r2SCAN+rVV10 and r2SCAN gives CdZn3Te4 [P-43m] a Fröhlich coupling constant α for electrons of 0.263, a binding energy of the electron polaron of 6.3 meV, a conduction-band polaron mass of 0.12 mₑ, a Fröhlich α (holes) of 0.580, an E_bind of the hole polaron of 14 meV and a hole polaron effective mass of 0.64 mₑ.
r2SCAN+U predicts that SnV3O8 [P1] (at 600 K) has a lattice thermal conductivity along the a axis within a single 100 nm grain of 4.1 W/(m·K), a κL along b in a single 100 nm grain of 4.3 W/(m·K) and a c-axis lattice thermal conductivity of a single 100 nm grain of 3.4 W/(m·K).
r²SCAN predicts that CsK(BH₄)₂ [R-3m, rhombohedral] has an E above hull of 2 meV/atom, an atomization energy per atom of 3.17 eV/atom and a volumetric mass density of 1.99 g/cm³.
r2SCAN+rVV10 gives Al₂SbAs [P-4m2, tetragonal] (absolute temperature 300 K) a Λ_median of heat-carrying phonons of 270 nm, a median group velocity vg of the heat carriers of 2.6 km s⁻¹ and a τ_median of heat-conducting phonons of 110 ps.
r2SCAN+rVV10 gives CsTc₃Se₄Br₂ [P2₁/c, monoclinic] a theoretical lowest direct bandgap of 1.34 eV.
r2SCAN + spin-orbit coupling gives CoNi₁₄Al [Amm2, orthorhombic] a magnetic anisotropy ΔE of 0.0009 meV per magnetic atom and a μ₀M_spin of 0.73 T.
r²SCAN gives Zr₅Cu₂Al [I4/mmm, tetragonal] an a of 4.330 Å, a unit cell dimension c of 16.26 Å, a volumetric mass density of 6.649 g/cm³, a ⟨dNN⟩ of 2.889 Å and a minimum distance between any two atoms of 2.832 Å.
r²SCAN predicts that Ca₂P₂S₆ [P2₁/c, monoclinic] has a magnetization M of 0.00 μB per atom.
r²SCAN predicts that Sc5Cu3 [P4/mmm] has a Weiss constant θ of 24 K.
r2SCAN+SOC gives Sn replacing Ga in CsGaSe₂ [C2/c, monoclinic] (1-in-8 replacement) (remark: doubtful: it includes the strain energy of another functional's geometry) an energy of substitution of 1.75 eV.
HSE gives a vacant Si site neighboring Al replacing Si in 4H-silicon carbide [P6₃mc, hexagonal] (remark: Al_Si–v_Si(-1) can rearrange into a lower defect; Al_Si–v_Si can rearrange into a lower defect) a (-/2-) level relative to the valence band maximum of 1.70 eV and a (-/2-) level's depth below the conduction band minimum of 1.44 eV.
PET-OMat-S (machine-learned potential) gives LuScO₂S [P4mm, tetragonal] a lowest ω_opt(Γ) (< 0 if imaginary) of 99.32 cm-1, an average lattice thermal conductivity at 300 K of 5.920 W/(m·K), a lattice thermal conductivity perpendicular to the c axis at 300 K of 6.877 W/(m·K), a c-axis lattice thermal conductivity at 300 K of 4.006 W/(m·K) and a directionally averaged lattice thermal conductivity at 300 K without isotope scattering of 5.928 W/(m·K).
PET-OMAD-S (machine-learned potential) gives Hg3CdS2Se2 [Cmm2] a cell volume per atom of 26.9 Å³/atom.
r²SCAN gives Mg₂HfSnO₆ [R3, rhombohedral] an E above hull of 26 meV/atom, an atomization energy per atom of 5.88 eV/atom, a volumetric mass density of 6.52 g/cm³ and an energy of formation including the spin-orbit interaction of -2.869 eV/atom.
r²SCAN gives Rb₂PaF₇ [C2/c, monoclinic] a C44 of 14.4 GPa, a C55 of 24.0 GPa, a C66 of 4.8 GPa, a C15 of -8.0 GPa, a C25 of 3.6 GPa and a C35 of -7.3 GPa.
r²SCAN predicts that Pb₂YAlS₅ [Cmc2₁, orthorhombic] has a mean Bader charge on lead atoms of 1.12 e, a mean Bader charge on yttrium atoms of 2.02 e, a mean Bader charge on aluminum atoms of 2.33 e and a mean Bader charge on sulfur atoms of -1.32 e.
GGA-PBEsol gives Ta₂W₃N₅ [Amm2, orthorhombic] (under an applied pressure of 5 GPa) a cell volume per atom of 10.2 Å³/atom.
r²SCAN gives La₄InS₃ [Pm-3m, cubic] a phonon-limited resistivity at 300 K along the most conductive direction (r2SCAN) of 23.07 μΩ cm, a ρ_max/ρ_min over crystal directions in r2SCAN of 1.00, a r2SCAN electron-phonon resistivity at 77 K in the Ziman approximation of 4.03 μΩ cm, a temperature coefficient of the phonon-limited resistivity at 300 K in r2SCAN of 0.355 % per K, an electron transport lifetime τtr at 300 K (Drude model, r2SCAN) of 26.4 fs and a plasma energy ħω_p (r2SCAN) of 2.83 eV.
GGA-PBEsol gives Si [Ia-3] (at 4.5 GPa) (remark: metallic, and in good metals electrons carry most of the heat; the lattice part leaves out scattering by electrons, so may be too high) a lowest ω_opt(Γ) (< 0 if imaginary) of 138.8 cm-1, an average lattice thermal conductivity at 300 K of 8.719 W/(m·K) and a directionally averaged lattice thermal conductivity at 300 K without isotope scattering of 8.789 W/(m·K). As measured, Si (Ia-3) at ambient pressure has a thermal conductivity of 20 W/(m K) (polycrystal, 300 K, measured total).
r2SCAN+rVV10 predicts that Sr₅Sn₂P₆ [Pbam, orthorhombic] (absolute temperature 300 K) has a median phonon group velocity (heat-carrying modes, minimum-κ direction) of 2.1 km s⁻¹ and a median lifetime of heat-carrying phonons along the direction of lowest thermal conductivity of 17 ps.
r²SCAN gives La2W3Si4 [P21/c] a C46 of -0.9 GPa.
r2SCAN+rVV10 predicts that a (311) slab of In₈SbAs₇ [F-43m, cubic] has a surface energy per unit area of 0.79 J/m².
SCAN gives Co₃GaAl₂ [I4/mmm, tetragonal] (ordered I4/mmm structure with 56% unlike-atom pairs) a mean density of states in a window of roughly ±0.4 eV centred on EF of 0.495 states/eV per atom.
r2SCAN+D3(BJ) gives a sheet of Th2S2SeH2 [R-3m] (1 layer) a cleaving energy of 0.31 J/m².